Computed values

Calculations on a neutral vacant Ba site in Ba5Ti2N6 (space group P-1, triclinic) (Ba-rich chemical potentials, position 2i, (x, y, z) = (0.04, 0.22, 0.05)) with r2SCAN yield a formation energy without structural relaxation of 5.43 eV and a total magnetic moment change ΔM of 2 μ_B. Calculations on K4HgP2 (space group R-3m, rhombohedral) with r2SCAN yield an average volume per atom of 35.8 A^3/atom. As measured, it has a volume of 35.78 Å³/atom (diffraction). With r2SCAN, we obtain for Hf4N(111) surface (space group Pm-3m, cubic) (terminated by half a layer of N over 4 Hf) a γ_surf of 2.04 J/m2. Calculations on Ba2FeO4 (space group I4/mmm, tetragonal) with r2SCAN+U yield a reflectance at 450 nm of 21 %, a reflectance at 550 nm of 21 %, a reflectance at 633 nm of 18 % and a reflectance at 650 nm of 18 %.